Computed values

SevenNet-l3i5+D3(BJ) (machine-learned potential) gives 1T-SnSSe (+1% biaxial strain in the (0001) plane) an average volume per atom of 24.7 Å3/atom. HSE06 gives cubic BaF2 in Fm-3m a calculated direct band gap of 8.87 eV. Experimentally, BaF2 (Fm-3m) has a smallest direct gap of 11.0 eV (far-UV reflectance). r²SCAN+U+rVV10 predicts that TiICl2 in C2/m has an average volume per atom of 28.5 Å3/atom. PBE gives BiAuLi2 in F-43m a ρ of 8.86 g/cm^3, an E_hull (compound itself excluded from the hull) of 17 meV/atom, a cohesive energy E_c of 2.64 eV per atom and a density of states at the Fermi level of 0.13 per eV per atom. r²SCAN+D3(BJ)-ATM predicts that a sheet of WSSe in Pm (3 layers) has a cleavage energy E_cl of 0.37 J m⁻². PET-MAD-S 1.6+D3(BJ) (machine-learned potential) gives a two-dimensional crystal of 3R-MoS2 (4 layers) a cleavage energy E_cl of 0.52 J m⁻². LDA gives GaBP2 in R3m (+3% biaxial strain in the (0001) plane) a calculated VBM–CBM gap of 0.62 eV. EAM (force field) gives NiW3 in Pm-3m a lowest zone-center optical phonon frequency (negative if imaginary) of 108.4 cm⁻¹.